crystal & space group & system & measured & functional & result \\
\hline
MgAl$_{2}$SiN$_{4}$ & I-42m & - & - & HSE06, on the structure from r2SCAN & high-frequency dielectric constant (HSE06) 4.15 \\
CaLaGa$_{3}$ & Cmcm & - & - & r2SCAN meta-GGA & average partial charge on calcium by Bader partitioning 1.36 e; average partial charge on lanthanum by Bader partitioning 1.47 e; average partial charge on gallium by Bader partitioning -0.94 e \\
SnO (tin monoxide) & I4/m & biaxial ε$_{∥}$ = -1.2%, (100) plane & unstrained SnO (P4/nmm): volume 18.13 Å³/atom (296 K, diffraction) & r2SCAN+rVV10 & atomic volume 21.0 Å³/atom \\
Ta$_{4}$Nb$_{5}$Rh & P4/mmm & - & - & r2SCAN meta-GGA & ratio of absorption cross-section to particle volume for a small sphere suspended in water at wavelengths of 400 to 700 nm 15 μm²/μm³; ratio of absorption cross-section to particle volume for a small sphere suspended in water at wavelengths of 700 to 1350 nm 3.3 μm²/μm³ \\